Computed values

[r2SCAN] orthorhombic lutetium platinum silicide LuPt2Si (space group #62), (301) face: surface energy = 1.65 J/m²
[HSE06] Cs3Rb2Br2Cl3 (space group I4/mmm): computed band gap = 5.77 eV
[PBEsol] cadmium manganese chloride CdMnCl4, ultrathin sheet, uniaxial ΔL/L0 = +2% along the in-plane direction orthogonal to a shortest lattice vector (remark: doubtful): hole mass (harmonic mean over directions) = 1.375 m_e
[r²SCAN+rVV10] tetragonal K2Ge3O7 (space group #136): density = 3.66 g/cm³, energy above competing phases = 39 meV/atom, cohesive energy = 4.77 eV/atom
[PBEsol] tetragonal Pd-Ag compound PdAg (space group #123), in the PdZn lattice (remark: doubtful): density of states within about 0.2 eV of the Fermi level = 0.570 states/eV per atom
[CHGNet 0.3.0 (machine-learned potential)] Mg2Si (space group Fm-3m): volume = 21.5 Å³ per atom; vs expt.: volume 21.34 Å³/atom (diffraction)
[r2SCAN] hexagonal La-Ni-Zn compound LaNiZn4 (space group #187): magnetic moment = 0.00 μB per atom
[PBEsol] Sc2InAlO6 (space group P-6m2), on the lattice of Sc2GaAlO6: electron effective mass = 0.63 electron masses
[PBEsol] diamond cubic Sn: bulk modulus = 42 GPa; vs expt.: bulk modulus 43 GPa (diamond cubic (alpha))
[r²SCAN+U] tetragonal Ni2VO4F (space group #141): magnetic moment = 0.00 μB per atom
[PBE] rhombohedral lithium cobalt hydride Li5Co2H13 (space group #148): magnetic moment = 0.00 μB per atom
[r²SCAN+rVV10] orthorhombic BiCmBr6 (space group #38): volume = 29.4 Å³ per atom
[PBEsol] cubic Na-Li-Bi compound NaLi2Bi (space group #225) (remark: without LO-TO splitting): highest zone-center phonon = 283 cm⁻¹
[PBEsol] wurtzite InN (space group #186), uniaxially strained by +3.6% along [11-20]: transverse speed of sound in a polycrystal = 2.810 km/s, elastic Debye temperature = 374.9 K; vs expt.: unstrained InN (P63mc): Debye temperature 660 K (298 K)
[PBEsol] TiAu2Al (space group Fm-3m): density = 12.02 g/cm³, mean distance to the nearest neighbour = 2.760 Å, lattice constant a = 6.374 Å, mean distance from the Au site to its 8 nearest neighbours = 2.760 Å
[PBE] tetragonal lithium barium niobium sulfide LiBaNbS4 (space group #82): density = 3.15 g/cm³, energy above competing phases = 7 meV/atom, cohesive energy = 4.64 eV/atom
[PBEsol+DMFT at 600 K with a fixed double counting, paramagnetic] tetragonal lanthanum iron arsenide LaFe2As2 (space group #139), double counting: fixed, kelvin: 600: paramagnet's gap by DMFT = 0.0 eV, mass enhancement by DMFT = 2.6, electronic heat capacity coefficient γ by DMFT, per formula unit = 40.7 mJ/(mol K²), paramagnet's largest lasting local moment along one axis by DMFT = 1.4 μB, largest instantaneous local moment along one axis by DMFT = 2.19 μB; vs expt.: LaFe2As2 (ThCr2Si2 type, I4/mmm): band gap 0 eV (a metal, no gap)
[r²SCAN+U+rVV10] tetragonal barium vanadium oxide Ba3V2O7 (space group #139): magnetic moment = 0.00 μB per atom
[PBE] α-Ga2O3, at a pressure of 3 GPa: volume = 10.1 Å³ per atom; vs expt.: Ga2O3 (C2/m) at ambient pressure: volume 10.44 Å³/atom (273 K, diffraction)
[MACE-MPA-0 (machine-learned potential)] tetragonal Mn-Ni-Al compound MnNi3Al4 (space group #123): bulk modulus = 142 GPa
[r²SCAN+rVV10] PbGeF6 (space group R-3m): formation energy = -2.73 eV per atom
[r2SCAN] rhombohedral K2CdGe2F12 (space group #160): density = 3.62 g/cm³, energy above competing phases = 37 meV/atom, cohesive energy = 4.03 eV/atom
[PBE] trigonal ordered Mg0.5Cd0.5Se (space group #156): hole mass (harmonic mean over directions) = 0.353 m_e
[PBEsol, harmonic] tetragonal Th-Au-Al compound ThAu2Al2 (space group #139), element: Au: root-mean-square displacement of Au along one axis at 298 K by PBEsol = 0.091 Å